First ionization potential
- Ce: 5.54 eV
- B: 8.30 eV
- Si: 8.15 eV
- Lu: 5.43 eV
- Fe: 7.90 eV
- Sb: 8.61 eV